compound  space group  system  theory  result  lab value
V2Fe3Al  P4/mmm  -  r2SCAN  energy above hull (E_hull) 84 meV atom⁻¹; cohesive energy per atom 4.62 eV per atom; density of states at the Fermi level 0.65 per eV per atom; bare electronic specific heat coefficient γ 9.24 mJ/(mol K²); ρ 6.97 g/cm^3  -
Al3 Pt1 Ru2  Cmmm  -  PBEsol+DMFT  electronic specific heat coefficient 3.192 mJ/(mol K²)  -
Ca2 Ga7 Ir1  P-4m2  -  r2SCAN  energy above hull (E_hull) 94 meV atom⁻¹; cohesive energy per atom 3.58 eV per atom; density of states at the Fermi level 0.35 per eV per atom; bare electronic specific heat coefficient γ 8.3 mJ/(mol K²); ρ 6.69 g/cm^3; formation energy per atom including spin-orbit coupling -0.457 eV per atom  -
Ca2 Cu1 Ge1 Si2  Fmmm  -  r2SCAN  energy above hull (E_hull) 0.0 meV atom⁻¹; cohesive energy per atom 4.12 eV per atom; density of states at the Fermi level 0.13 per eV per atom; bare electronic specific heat coefficient γ 1.86 mJ/(mol K²); ρ 3.66 g/cm^3  -
S3 Se1 V1 W1  P3m1  +0.5% biaxial strain parallel to (0001)  PBEsol+DMFT  electronic specific heat coefficient 12.792 mJ/(mol K²)  -
C2H3BF4LiN  P21/c  -  r2SCAN+rVV10  heat capacity at constant volume (50 K) 52 J/(mol K); heat capacity at constant volume (100 K) 89 J/(mol K); heat capacity at constant volume (200 K) 136 J/(mol K); heat capacity at constant volume (298 K) 167 J/(mol K); heat capacity at constant volume (600 K) 223 J/(mol K); heat capacity at constant volume (1000 K) 256 J/(mol K)  -
nickel diselenide (NiSe2)  I41/amd  -  PBEsol+DMFT  electronic specific heat coefficient 3.744 mJ/(mol K²)  NiSe2 (Pa-3): Sommerfeld coefficient 8.49 mJ/(mol K²) (by heat capacity)
rock-salt yttrium antimonide (YSb)  Fm-3m  -  PBEsol  mean linear expansion coefficient α at 300 K 10.63 ppm/°C; thermodynamic Grüneisen parameter γ_th at 300 K 1.497; heat capacity C_p at 300 K 49.16 J/(mol K); S at 298.15 K 77.66 J/(mol K)  -
Ir2 N1 Zr6  P21/c  -  r2SCAN  energy above hull (E_hull) 70 meV atom⁻¹; cohesive energy per atom 6.81 eV per atom; density of states at the Fermi level 0.73 per eV per atom; bare electronic specific heat coefficient γ 15.39 mJ/(mol K²); ρ 8.97 g/cm^3; formation energy per atom including spin-orbit coupling -0.902 eV per atom  -
Ag2 Al1 Zr2  Cmmm  -  r2SCAN  energy above hull (E_hull) 92 meV atom⁻¹; cohesive energy per atom 4.32 eV per atom; density of states at the Fermi level 0.53 per eV per atom; bare electronic specific heat coefficient γ 6.25 mJ/(mol K²); ρ 7.22 g/cm^3  -
ordered BaAg2Ga1.5Al0.5  P-4m2  -  r2SCAN  energy above hull (E_hull) 76 meV atom⁻¹; cohesive energy per atom 3.04 eV per atom; density of states at the Fermi level 0.59 per eV per atom; bare electronic specific heat coefficient γ 6.95 mJ/(mol K²); ρ 6.66 g/cm^3  -
Nb6 Pd1 Pt1  Pm-3  -  r2SCAN  mean linear expansion coefficient α at 300 K 6.496 ppm/°C; thermodynamic Grüneisen parameter γ_th at 300 K 1.715; heat capacity C_p at 300 K 198.48 J/(mol K); S at 298.15 K 287.44 J/(mol K)  -
Al2 Ga1 La1  Amm2  -  r2SCAN  energy above hull (E_hull) 29 meV atom⁻¹; cohesive energy per atom 4.03 eV per atom; density of states at the Fermi level 0.32 per eV per atom; bare electronic specific heat coefficient γ 2.96 mJ/(mol K²); ρ 4.93 g/cm^3  -
CsEuSiS4  P212121  -  r2SCAN+rVV10  entropy of lattice vibrations at 50 K 37.8 J/(mol K); entropy of lattice vibrations at 100 K 91.7 J/(mol K); entropy of lattice vibrations at 200 K 176.4 J/(mol K); entropy of lattice vibrations at 298 K 235.9 J/(mol K); entropy of lattice vibrations at 600 K 350.0 J/(mol K); entropy of lattice vibrations at 1000 K 437.5 J/(mol K)  -
Cu1 Ir1 Mg2 O6  P21/c  -  r2SCAN  energy above hull (E_hull) 47 meV atom⁻¹; cohesive energy per atom 4.76 eV per atom; density of states at the Fermi level 0.05 per eV per atom; bare electronic specific heat coefficient γ 1.3 mJ/(mol K²); ρ 6.44 g/cm^3; formation energy per atom including spin-orbit coupling -1.616 eV per atom  -
Ba2 Bi5 Ge1  I4mm  -  r2SCAN+rVV10  energy above hull (E_hull) 136 meV atom⁻¹; cohesive energy per atom 3.13 eV per atom; density of states at the Fermi level 0.65 per eV per atom; bare electronic specific heat coefficient γ 12.16 mJ/(mol K²); ρ 8.23 g/cm^3; formation energy per atom including spin-orbit coupling -0.501 eV per atom  -
As1 O4 V1  P21/c  -  r2SCAN  heat capacity at constant volume (50 K) 13.2 J/(mol K); heat capacity at constant volume (100 K) 41.4 J/(mol K); heat capacity at constant volume (200 K) 83.4 J/(mol K); heat capacity at constant volume (298 K) 106.8 J/(mol K); heat capacity at constant volume (600 K) 135.0 J/(mol K); heat capacity at constant volume (1000 K) 144.0 J/(mol K)  -
P1 S5 Sc5  C2/m  -  r2SCAN  energy above hull (E_hull) 0.0 meV atom⁻¹; cohesive energy per atom 5.62 eV per atom; density of states at the Fermi level 0.30 per eV per atom; bare electronic specific heat coefficient γ 7.8 mJ/(mol K²); ρ 3.25 g/cm^3  -
Co7 Ga2 Sc3  R-3m  -  r2SCAN  energy above hull (E_hull) 40 meV atom⁻¹; cohesive energy per atom 4.53 eV per atom; density of states at the Fermi level 0.71 per eV per atom; bare electronic specific heat coefficient γ 20.0 mJ/(mol K²); ρ 6.89 g/cm^3  -
Na4CeNp3N8  R-3m  -  r2SCAN  cohesive energy per atom 4.85 eV per atom; density of states at the Fermi level 0.26 per eV per atom; bare electronic specific heat coefficient γ 9.9 mJ/(mol K²); ρ 7.37 g/cm^3; formation energy per atom including spin-orbit coupling -1.154 eV per atom  -
Ba6 Sr23  Fm-3m  -  r2SCAN  energy above hull (E_hull) 65 meV atom⁻¹; cohesive energy per atom 1.79 eV per atom; density of states at the Fermi level 1.06 per eV per atom; bare electronic specific heat coefficient γ 72.5 mJ/(mol K²); ρ 2.61 g/cm^3  -
Cu3 S4 Ti1  P-43m  -  r2SCAN  energy above hull (E_hull) 31 meV atom⁻¹; cohesive energy per atom 4.26 eV per atom; density of states at the Fermi level 0.87 per eV per atom; bare electronic specific heat coefficient γ 16.48 mJ/(mol K²); ρ 4.14 g/cm^3  -
CoCu  R-3m  (11-20) surface, 3.7 Å film  PBEsol+DMFT  electronic specific heat coefficient 68.32 mJ/(mol K²)  -
Ag5 Ca1 In7  Imm2  -  r2SCAN  energy above hull (E_hull) 20 meV atom⁻¹; cohesive energy per atom 2.73 eV per atom; density of states at the Fermi level 0.29 per eV per atom; bare electronic specific heat coefficient γ 9.0 mJ/(mol K²); ρ 8.08 g/cm^3  -
Co5 Ir4  I4/mmm  -  r2SCAN  energy above hull (E_hull) 75 meV atom⁻¹; cohesive energy per atom 5.72 eV per atom; density of states at the Fermi level 1.08 per eV per atom; bare electronic specific heat coefficient γ 22.86 mJ/(mol K²); ρ 15.74 g/cm^3; formation energy per atom including spin-orbit coupling 0.065 eV per atom  -
Al2 Ta1 Ti5  Pbam  -  r2SCAN  energy above hull (E_hull) 39 meV atom⁻¹; cohesive energy per atom 5.07 eV per atom; density of states at the Fermi level 0.76 per eV per atom; bare electronic specific heat coefficient γ 14.24 mJ/(mol K²); ρ 5.91 g/cm^3; formation energy per atom including spin-orbit coupling -0.249 eV per atom  -
Ag1 Se1 Te1 Y1  P21  -  r2SCAN+rVV10  heat capacity at constant volume (50 K) 49.2 J/(mol K); heat capacity at constant volume (100 K) 79.6 J/(mol K); heat capacity at constant volume (200 K) 94.0 J/(mol K); heat capacity at constant volume (298 K) 97.2 J/(mol K); heat capacity at constant volume (600 K) 99.2 J/(mol K); heat capacity at constant volume (1000 K) 99.6 J/(mol K)  -
Ca1 Fe1 Ir1 P2  I-4m2  -  PBEsol+DMFT  electronic specific heat coefficient 5.880 mJ/(mol K²)  -
Cr1 Mo2  Cmcm  -  r2SCAN  energy above hull (E_hull) 143 meV atom⁻¹; cohesive energy per atom 4.77 eV per atom; density of states at the Fermi level 0.39 per eV per atom; bare electronic specific heat coefficient γ 2.76 mJ/(mol K²); ρ 9.32 g/cm^3  -
O4 Sn1 Ti1  I41md  element: Ti  a learned potential, harmonic, at constant volume, on a structure that the potential relaxed and DFT didn't  harmonic heat capacity at 298 K by a learned potential 109.8 J/(mol K)  -
Cu1 Mg1 P1  P4/nmm  -  PBEsol  lowest zone-center optical phonon frequency (negative if imaginary) 124.0 cm-1; mean linear expansion coefficient α at 300 K 17.24 ppm/°C; CTE perpendicular to c at 300 K 20.34 ppm/°C; linear expansion coefficient α_∥c at 300 K 11.02 ppm/°C; thermodynamic Grüneisen parameter γ_th at 300 K 2.024; heat capacity C_p at 300 K 70.77 J/(mol K)  -
CsTbCdTe3  Cmcm  -  r2SCAN+rVV10  heat capacity at constant volume (50 K) 90.6 J/(mol K); heat capacity at constant volume (100 K) 128.4 J/(mol K); heat capacity at constant volume (200 K) 144.0 J/(mol K); heat capacity at constant volume (298 K) 147.0 J/(mol K); heat capacity at constant volume (600 K) 148.8 J/(mol K); heat capacity at constant volume (1000 K) 149.4 J/(mol K)  -